compound & space group & case & theory & remark & average volume per atom [Å^3/atom] & lab value \\
\hline
LuSBr & Pmmn & - & r2SCAN & - & 29 & - \\
ZrRuNb2N4 & P-6m2 & - & PBEsol & - & 11 & - \\
Nb2CCl2 MXene & #164 & - & r2SCAN+rVV10 & - & 17 & - \\
Li7Y3Ag2P6 & #157 & - & r2SCAN+rVV10 & - & 16 & - \\
LiZnPS4 & #82 & - & PET-OMat-S (machine-learned potential) & - & 22 & volume = 20.96 Å³/atom (diffraction) \\
AuIn2 & #225 & at 4 GPa & PBE & - & 23 & AuIn2 (Fm-3m) at ambient pressure: volume = 22.91 Å³/atom (diffraction) \\
CaHgO2 & #166 & - & PBEsol & - & 17 & - \\
rorisite (CaFCl) & - & - & r2SCAN & - & 17 & volume = 17.23 Å³/atom (diffraction) \\
NiAs-type PtSn & - & - & PBEsol & - & 20 & volume = 19.78 Å³/atom (diffraction) \\
InAuPdGe & #156 & - & SevenNet-0 (machine-learned potential) & doubtful: it relaxed to a cell whose proportions differ from the given one's by over 8% & 20 & - \\
cassiterite (SnO2) & - & -1.6% biaxial strain in the (001) plane & rigid-ion Morse (force field) & - & 12 & unstrained SnO2 (P42/mnm): volume = 11.92 Å³/atom (diffraction) \\
CsLuSn2O6 & Cmcm & - & r2SCAN & - & 20 & - \\